DFT results

Formula	Space group	Theory	Remark	Result	measured
SrPtGeO5	C2/c, #15	DFT-HSE06	-	ε_∞ 4.70; refractive index (RI) 2.17; birefringence 0.127; sub-bandgap reflectance 0.136; electronic polarizability 13.6 Å³ per formula unit	-
PZT 50/50	I4mm, #107	DFT-r2SCAN	has imaginary modes	ε_∞ 6.02; refractive index (RI) 2.45; birefringence 0.051; sub-bandgap reflectance 0.177; electronic polarizability 20.3 Å³ per formula unit; frequency of the highest polar LO mode 809 cm⁻¹	PbZr0.5Ti0.5O3 (alloy, P4mm): refractive index = 2.54 (film, ellipsometry at 633 nm); PbZr0.5Ti0.5O3 (perovskite, P4mm): electronic permittivity = 5.64 (film, spectroscopic ellipsometry)
LuBi2O4I	P4/mmm	DFT-HSE06	-	ε_∞ 5.69; refractive index (RI) 2.39; birefringence 0.161; sub-bandgap reflectance 0.167; electronic polarizability 21.2 Å³ per formula unit	-
Ba2ZnTeO6	C2/m, #12	r2SCANh	-	ε_∞ 3.77; lowest zone-center optical phonon frequency 46 cm⁻¹; maximum phonon frequency ω_max at Γ (with NAC) 768 cm⁻¹	-
vanadyl molybdate	Cm, #8	DFT-HSE06	-	ε_∞ 8.04; refractive index (RI) 2.84; birefringence 1.837; sub-bandgap reflectance 0.229; electronic polarizability 15.1 Å³ per formula unit	-
Sr3Bi2Te2S4	R-3m, #166	r2SCAN and r2SCAN+rVV10	-	ε_∞ 8.36; ionic dielectric constant ε_ion 18.2; refractive index (RI) 2.89; birefringence 0.593; sub-bandgap reflectance 0.236; electronic polarizability 55.0 Å³ per formula unit	-
Cu2CdSiTe2S2	Fmm2, #42	DFT-HSE06	-	ε_∞ 7.52; refractive index (RI) 2.74; birefringence 0.170; sub-bandgap reflectance 0.217; electronic polarizability 30.5 Å³ per formula unit	-
Ca5Al2Sb6	Pbam, #55	r2SCAN and r2SCAN+rVV10	-	ε_∞ 11.8; ionic dielectric constant ε_ion 5.96; refractive index (RI) 3.44; birefringence 0.344; sub-bandgap reflectance 0.302; electronic polarizability 70.3 Å³ per formula unit	-
Mg2HgCdS4	I-42m, #121	DFT-HSE06	-	ε_∞ 4.80; refractive index (RI) 2.19; birefringence 0.024; sub-bandgap reflectance 0.139; electronic polarizability 25.7 Å³ per formula unit	-
CuInF6	R-3, #148	DFT-HSE06	-	ε_∞ 2.83; refractive index (RI) 1.68; birefringence 0.042; sub-bandgap reflectance 0.065; electronic polarizability 9.04 Å³ per formula unit	-
potassium bismuth sulfide	R-3m, #166	r2SCAN and r2SCAN+rVV10	-	ε_∞ 6.95; ionic dielectric constant ε_ion 34.1; refractive index (RI) 2.64; birefringence 0.756; sub-bandgap reflectance 0.202; electronic polarizability 17.0 Å³ per formula unit	-
Ca2MgBiSb	Cmc21, #36	DFT-HSE06	-	ε_∞ 10.2; refractive index (RI) 3.20; birefringence 0.051; sub-bandgap reflectance 0.274; electronic polarizability 27.1 Å³ per formula unit	-
potassium yttrium borohydride	Cmcm, #63	DFT-r2SCAN	has imaginary modes	ε_∞ 2.30; refractive index (RI) 1.52; birefringence 0.001; sub-bandgap reflectance 0.042; electronic polarizability 18.2 Å³ per formula unit; frequency of the highest polar LO mode 2588 cm⁻¹	-
BiMgO(AsO4)	P-1	DFT-HSE06	-	ε_∞ 3.68; refractive index (RI) 1.92; birefringence 0.143; sub-bandgap reflectance 0.099; electronic polarizability 11.9 Å³ per formula unit	-
Li2SnS3	C2/c	DFT-r2SCAN	-	ε_∞ 6.05; ionic dielectric constant ε_ion 15.0; refractive index (RI) 2.46; birefringence 0.187; sub-bandgap reflectance 0.178; electronic polarizability 16.4 Å³ per formula unit	-
CaMg5Se6	C2/m, #12	DFT-r2SCAN	-	ε_∞ 5.70; ionic dielectric constant ε_ion 11.9; refractive index (RI) 2.39; birefringence 0.004; sub-bandgap reflectance 0.168; electronic polarizability 37.5 Å³ per formula unit	-
Sr3CoPtO6	C2/c, #15	DFT-HSE06	-	ε_∞ 4.19; refractive index (RI) 2.05; birefringence 0.141; sub-bandgap reflectance 0.118; electronic polarizability 18.4 Å³ per formula unit	-
layered perovskite K2La2Ti3O10	-	DFT-HSE06	-	ε_∞ 4.24; refractive index (RI) 2.06; birefringence 0.112; sub-bandgap reflectance 0.120; electronic polarizability 27.7 Å³ per formula unit	-
BOF	Cm	DFT-HSE06	-	ε_∞ 2.06; refractive index (RI) 1.44; birefringence 0.202; sub-bandgap reflectance 0.032; electronic polarizability 2.06 Å³ per formula unit	-
SnGe3Se4	Pm	r2SCAN and r2SCAN+rVV10	-	ε_∞ 13.5; ionic dielectric constant ε_ion 9.17; refractive index (RI) 3.68; birefringence 0.215; sub-bandgap reflectance 0.328; electronic polarizability 37.8 Å³ per formula unit	-
Ho2CdS4	Fd-3m	r2SCAN and r2SCAN+rVV10	-	ε_∞ 5.61; ionic dielectric constant ε_ion 7.44; refractive index (RI) 2.37; birefringence 0.000; sub-bandgap reflectance 0.165; electronic polarizability 25.0 Å³ per formula unit	-
γ-zinc phosphate	-	DFT-HSE06	-	ε_∞ 2.70; refractive index (RI) 1.64; birefringence 0.043; sub-bandgap reflectance 0.059; electronic polarizability 13.8 Å³ per formula unit	-
lithium superoxide	Cccm, #66	HSE06, on the structure from r2SCAN	-	ε_∞ 2.24	-
Nd2MgRuO6	P21/c, #14	r2SCAN and HSE06	-	ε_∞ 4.75; ionic dielectric constant ε_ion 12.3; refractive index (RI) 2.18; birefringence 0.024; sub-bandgap reflectance 0.138; electronic polarizability 16.0 Å³ per formula unit	-